{"compound": "ZrPtGe (zirconium platinum germanide)", "space_group": "Pnma", "system": "n-type conduction", "method": "r2SCAN with spin–orbit coupling", "remark": "The undoped crystal's own electrons and holes change the coefficient by 10 μV/K or more up to 10²⁰ per cm³ at 300 K, up to 10²⁰ at 600 K and up to 10²¹ at 900 K, and the second set's often at heavier doping and lower temperature too. Those values hang on the overlap, and on giving electrons and holes the same relaxation time. HSE06 gives these bands no gap", "Seebeck coefficient at 300 K (doping 1e+18 per cm³) [μV/K]": -27, "Seebeck coefficient at 300 K (doping 1e+19 per cm³) [μV/K]": -29, "Seebeck coefficient at 300 K (doping 1e+20 per cm³) [μV/K]": -40, "Seebeck coefficient at 300 K (doping 1e+21 per cm³) [μV/K]": -27}
{"compound": "KMoCl₆ (potassium molybdenum chloride)", "space_group": "C2/c", "method": "r2SCAN+U+rVV10", "nearest neighbours (Mo–Cl) [Å]": 2.31, "nearest neighbours (K–Cl) [Å]": 3.18}
{"compound": "Mn-Au-In compound MnAu₈In₂", "space_group": "C2/m", "method": "r²SCAN", "states at the Fermi level per eV per atom of its element (Mn 3d)": 0.34, "states at the Fermi level per eV per atom of its element (Au 5d)": 0.076, "states at the Fermi level per eV per atom of its element (In 5s)": 0.13, "states at the Fermi level per eV per atom of its element (In 5p)": 0.37}
{"compound": "PrZn₃P₃ (praseodymium zinc phosphide)", "space_group": "P6₃/mmc", "method": "r²SCAN", "volume [Å³ per atom]": 20.2, "measured": "volume 20.11 Å³/atom (diffraction)"}
{"compound": "Rb₃U₃SnSe₈ (rubidium uranium tin selenide)", "space_group": "R3̄m", "method": "r2SCAN+rVV10", "field gradient Vzz (Rb) [×10²¹ V/m²]": -4.10, "field gradient's asymmetry (Rb)": 0.74, "quadrupole coupling size (Rb) [MHz]": 13.2, "highest NQR line (Rb) [MHz]": 7.19, "field gradient Vzz (Sn) [×10²¹ V/m²]": -1.90, "field gradient's asymmetry (Sn)": 0.00}
{"compound": "Ge₇C", "space_group": "Cm", "method": "GFN1-xTB (tight binding)", "volume [Å³ per atom]": 21.2}
{"compound": "Ba(PF₆)F", "space_group": "P1̄", "method": "r²SCAN", "bulk modulus [GPa]": 31}
{"compound": "Mg₇NiO₈ (magnesium nickel oxide)", "space_group": "P4/mmm", "method": "r2SCAN+U", "energy above hull [meV/atom]": 1, "density [g/cm³]": 3.99}
{"compound": "Na2AgP4O12", "space_group": "C2/c", "method": "r²SCAN", "magnetisation [T]": 0.045}
{"compound": "ScTeS", "space_group": "Cmcm", "method": "r²SCAN", "phonon-limited resistivity at 300 K [μΩ cm]": 36.0}
{"compound": "Tb-Cu-Pb compound TbCuPb", "space_group": "P6₃mc", "system": "n-type conduction", "method": "r2SCAN with spin–orbit coupling", "remark": "The undoped crystal's own electrons and holes change the coefficient by 10 μV/K or more up to 10²¹ per cm³ at 300 K, up to 10²¹ at 600 K and up to 10²¹ at 900 K, and the second set's often at heavier doping and lower temperature too. Those values hang on the overlap, and on giving electrons and holes the same relaxation time. r2SCAN can close a real gap. In the DFT code and without spin-orbit coupling, HSE06 gives these bands no gap", "Seebeck coefficient at 900 K (doping 1e+18 per cm³) [μV/K]": -34, "Seebeck coefficient at 900 K (doping 1e+19 per cm³) [μV/K]": -35, "Seebeck coefficient at 900 K (doping 1e+20 per cm³) [μV/K]": -36, "Seebeck coefficient at 900 K (doping 1e+21 per cm³) [μV/K]": -43}
{"compound": "PbPd₃O₈ (lead palladium oxide)", "space_group": "Pm", "method": "r²SCAN", "density [g/cm³]": 7.10, "energy above competing phases [meV/atom]": 52, "cohesive energy [eV/atom]": 3.69}
{"compound": "hexagonal zinc telluride", "space_group": "P6₃mc", "method": "r²SCAN", "Frohlich binding (hole) [meV]": 13, "Frohlich binding (electron) [meV]": 6}
{"compound": "CuCd₂GaS₄ (copper cadmium gallium sulfide)", "space_group": "Cm", "method": "r²SCAN", "volume [Å³ per atom]": 21.9}
{"compound": "Pd₈Pt₂Sb (palladium platinum antimonide)", "space_group": "C2/m", "method": "r²SCAN", "calculated band gap [eV]": 0.00}
{"compound": "LaTi₂B₂ (lanthanum titanium boride)", "space_group": "I4/mmm", "method": "MACE-MPA-0 (machine-learned potential)", "shear modulus (Hill average) [GPa]": 29.25, "Young's modulus (Hill average) [GPa]": 74.98, "elastic constant C11 [GPa]": 82.57, "elastic constant C12 [GPa]": 27.85, "elastic constant C13 [GPa]": 47.84, "elastic constant C33 [GPa]": 126.7}